{"compound": "ThCuSnH", "space_group": "No. 164", "method": "r2SCAN", "E_f [eV per atom]": -0.55}
{"compound": "Sc5Pb3", "space_group": "No. 193", "method": "vdW-DF3-opt2", "E_f [eV per atom]": -0.51, "experiment": "formation enthalpy = -490 kJ/mol (by direct synthesis calorimetry)"}
{"compound": "ZnN6", "space_group": "No. 5", "method": "HSE06", "remark": "doubtful: two programs disagree under PBEsol", "E_f [eV per atom]": 0.48, "experiment": "ZnN6 (phase not stated): formation enthalpy = 52 kcal/mol (298.15 K)"}
{"compound": "olivine-type Na2BeF4", "method": "r2SCAN", "E_f [eV per atom]": -3.25}